DFT results

When cubic GaV4Se8 (single point on the r2SCAN geometry) is calculated with r2SCAN+DMFT at 600 K with a fixed double counting, paramagnetic, the computed band gap is 0.00 eV. In experiments on it, the band gap is 0.17 eV (cubic lacunar spinel, single crystal, 300 K, infrared reflectivity).
We ran r2SCAN meta-GGA on ScMnPd14 (space group #123) and found that its states at the Fermi level per eV per atom of its element (Sc 3d) is 0.16, its states at the Fermi level per eV per atom of its element (Mn 3d) is 0.13 and its states at the Fermi level per eV per atom of its element (Pd 4d) is 1.03.
We ran r2SCAN meta-GGA on Ca4AgAl3 (space group #25) and found that its states at the Fermi level per eV per atom of its element (Ca 3d) is 0.46, its states at the Fermi level per eV per atom of its element (Ag 4d) is 0.049 and its states at the Fermi level per eV per atom of its element (Al 3p) is 0.66.
We ran r2SCAN meta-GGA on Ti3Pt2Ga4 (space group C2/m) and found that its elastic constant (C44) is 60.3 GPa, its elastic constant (C55) is 99.0 GPa, its elastic constant (C66) is 75.6 GPa, its elastic constant (C15) is -17.2 GPa, its elastic constant (C25) is -28.5 GPa and its elastic constant (C35) is -10.9 GPa.
When Sr5Se7 (space group #2) is calculated with r2SCAN+rVV10, the elastic constant (C45) is -4.1 GPa, the elastic constant (C46) is -3.1 GPa and the elastic constant (C56) is 1.9 GPa.
We ran r2SCAN with HSE06 band edges on F(O) in tetragonal BTO (space group #99) (Wyckoff site 1b, x = 0.5, y = 0.5, z = 0.04) (remark: further charges may be stable; By its imaginary polar vibration the perfect crystal would distort at 0 K, and these numbers are for the undistorted form) and found that its transition level below conduction band (+1/0) is 0.00 eV.
When ZrNbIr6 (space group #123) is calculated with r2SCAN meta-GGA, the field gradient Vzz (Zr) is -0.11 ×10²¹ V/m², the field gradient's asymmetry (Zr) is 0.00, the quadrupole coupling size (Zr) is 0.472 MHz, the highest NQR line (Zr) is 0.142 MHz, the field gradient Vzz (Nb) is 0.23 ×10²¹ V/m² and the field gradient's asymmetry (Nb) is 0.00.
When SrLaPd2 (space group P21/m) is calculated with r2SCAN meta-GGA, the bulk modulus is 52 GPa.